- thallium(I) uranate (Cmce): r2SCAN cell volume per atom 19 Å3/atom
- Y3C2 (P-3m1): r2SCAN+rVV10 ΔE_f -0.4 eV per atom
- rocksalt magnesium monosulfide: PBEsol cell volume per atom 17 Å3/atom [experimental value: volume 17.61 Å³/atom (diffraction)]
- NiP2 (Pnma): r2SCAN D_calc 4.49 g/cc, signed distance to the hull of all other phases (positive above) 62 meV per atom, E_coh per atom 4.18 eV per atom [experimental value: NiP2 (C2/c): density 4.62 g/cm³]